Simulation summary

Calculations on tellurantimony (Sb2Te3) (NM calculation) with r2SCAN+D4 yield a ΔEf of -0.13 eV/atom. In the lab, Sb2Te3 (R-3m) shows a formation enthalpy of -59.05 kJ/mol, or -0.1224 eV/atom (powder, 298 K, EMF with glycerol electrolyte).